DFT results

Formula, Symmetry, Theory, Remark, Result, measured
rutile-type NiF2, -, r2SCAN+U, -, Neel temperature 55 K; mean field temperature 75 K; Curie Weiss temperature -84 K; magnon bandwidth 20 meV; fastest magnon speed 6.7 km/s; slowest magnon speed 4.2 km/s, "Néel temperature = 73 K (on a bulk sample), Curie-Weiss temperature = -115.6 K (rutile, magnetic susceptibility)"
InGeIrO6, P-31c, r2SCAN, -, Neel temperature 356 K; mean field temperature 505 K; Curie Weiss temperature 392 K; magnon bandwidth 188 meV; fastest magnon speed 22 km/s; slowest magnon speed 10 km/s, -
Cu2ZnIrO6, P1, r2SCAN, -, Neel temperature 194 K; mean field temperature 339 K; Curie Weiss temperature -218 K; magnon bandwidth 203 meV; fastest magnon speed 48 km/s, -
Ti2Si2O7, C2/m, r2SCAN+U, -, Neel temperature 21 K; mean field temperature 43 K; Curie Weiss temperature -43 K; magnon bandwidth 23 meV; fastest magnon speed 8.5 km/s; slowest magnon speed 1.9 km/s, -
CoF3, I4/mcm, r2SCAN+U, -, Neel temperature 553 K; mean field temperature 802 K; Curie Weiss temperature -901 K; magnon bandwidth 104 meV; fastest magnon speed 34 km/s, CoF3 (R-3c): Néel temperature = 460 K (Mössbauer spectroscopy)
MnIn(BO3)2, P-1, r2SCAN+U, -, Neel temperature 17 K; mean field temperature 29 K; Curie Weiss temperature 5.2 K; magnon bandwidth 5.8 meV; fastest magnon speed 1.5 km/s; slowest magnon speed 0.39 km/s, -
CsK2MnCl5, I4/mcm, r2SCAN+U+rVV10, -, Neel temperature 2.4 K; mean field temperature 3.3 K; Curie Weiss temperature -3.3 K; magnon bandwidth 0.34 meV; fastest magnon speed 0.22 km/s; slowest magnon speed 0.18 km/s, -
Fe2InI8, Cm, r2SCAN+U+rVV10, -, Neel temperature 38 K; mean field temperature 54 K; Curie Weiss temperature -54 K; magnon bandwidth 7.0 meV; fastest magnon speed 4.6 km/s; slowest magnon speed 2.2 km/s, -
MnPaP2N6, C2/c, r2SCAN, -, Neel temperature 63 K; Curie Weiss temperature -245 K; slowest magnon speed 4.0 km/s, -
NaCoF6, R-3m, r2SCAN+U, -, Neel temperature 9.2 K; mean field temperature 14 K; Curie Weiss temperature -20 K; magnon bandwidth 3.8 meV; fastest magnon speed 1.7 km/s; slowest magnon speed 0.98 km/s, -
Zr5Fe4Zn, P4/mmm, r2SCAN, "With all its spins parallel, the crystal lies 12 meV per spin above this order in r2SCAN, which is far less than in the model. So its spins don't follow the model, and none of these values can be relied on", Neel temperature 524 K; mean field temperature 721 K; Curie Weiss temperature 555 K, -
LiTlMnI4, I-4, r2SCAN+U+rVV10, -, Neel temperature 2.1 K; mean field temperature 3.4 K; Curie Weiss temperature -7.6 K; magnon bandwidth 0.56 meV; fastest magnon speed 0.37 km/s; slowest magnon speed 0.17 km/s, -